Li2Mg3Si2 (R3m); HSE06; calculated least direct gap: 1.17 eV
monoclinic Sr5P8 (No. 12); HSE06; calculated least direct gap: 1.91 eV; calculated band gap with spin-orbit coupling: 1.87 eV
GaSiAsSe (P63mc); HSE06; calculated least direct gap: 2.12 eV; calculated band gap with spin-orbit coupling: 1.36 eV
cubic ruthenium diselenide (No. 205); AM05; calculated least direct gap: 0.57 eV
trigonal Rh4Al2O9 (No. 165); HSE06; calculated least direct gap: 3.32 eV; calculated band gap with spin-orbit coupling: 3.25 eV; density: 6.88 g/cm³; energy above competing phases: 65 meV/atom
Na2MgUS4 (P2/m); HSE06; calculated least direct gap: 2.37 eV
monoclinic TaBiSr2O6 (No. 12); HSE06; calculated least direct gap: 3.58 eV; calculated band gap with spin-orbit coupling: 2.80 eV; calculated least direct gap with spin-orbit coupling: 2.97 eV
rhombohedral V2Ta2PbO11 (No. 166); r²SCAN; calculated least direct gap: 3.10 eV; calculated band gap with spin-orbit coupling: 2.99 eV; vs measured: V2Ta2PbO11 (Cm): band gap = 2.24 eV (powder, UV-vis diffuse reflectance)
rhombohedral NbBiBa2O6 (No. 148); HSE06; calculated least direct gap: 3.18 eV; calculated band gap with spin-orbit coupling: 2.74 eV; calculated least direct gap with spin-orbit coupling: 2.77 eV; vs measured: NbBiBa2O6 (double perovskite, R-3): smallest direct gap = 3.24 eV (film, UV-vis transmission and reflection), band gap = 2.8 eV (film, 300 K, UV-vis-NIR absorption)
orthorhombic VPa2O6 (No. 58); HSE06; calculated least direct gap: 1.93 eV; calculated band gap with spin-orbit coupling: 1.68 eV
triclinic YLa2B3N6 (No. 2); HSE06; calculated least direct gap: 3.38 eV
monoclinic BaNa2Rb2F7 (No. 12); r²SCAN; calculated least direct gap: 0.25 eV
orthorhombic Zn2O2H2 (No. 36); r²SCAN; calculated least direct gap: 2.64 eV
Sc2OSe2 (C2/m); HSE06; calculated least direct gap: 2.48 eV
trigonal OsAgKBr6 (No. 149); HSE06; calculated least direct gap: 1.30 eV
trigonal Pd2TlS3 (No. 164); HSE06; calculated least direct gap: 1.11 eV; calculated band gap with spin-orbit coupling: 1.05 eV; calculated least direct gap with spin-orbit coupling: 1.06 eV